- CsCu5Se3 in Pmma: r²SCAN theoretical least direct gap 0.41 eV [experiment: band gap 1.4 eV (optical absorption)]
- Sr3AlO4F in I4/mcm: r²SCAN theoretical least direct gap 5.41 eV
- Na2Re3S6 in C2/c: HSE theoretical least direct gap 2.30 eV, theoretical band gap with spin-orbit coupling 2.24 eV, theoretical least direct gap with spin-orbit coupling 2.24 eV
- Mg2SnSiP4 in I-4: HSE theoretical least direct gap 2.34 eV, theoretical band gap with spin-orbit coupling 2.33 eV, theoretical least direct gap with spin-orbit coupling 2.33 eV